{"compound": "monoclinic germanium monophosphide", "method": "HSE06 hybrid DFT", "calculated bandgap energy [eV]": 1.11, "expt.": "band gap = 0.9 eV"}
{"compound": "orthorhombic copper metagermanate", "method": "HSE06+D3(BJ)", "calculated bandgap energy [eV]": 3.34, "expt.": "band gap = 3.5 eV (orthorhombic chain germanate, optical absorption)"}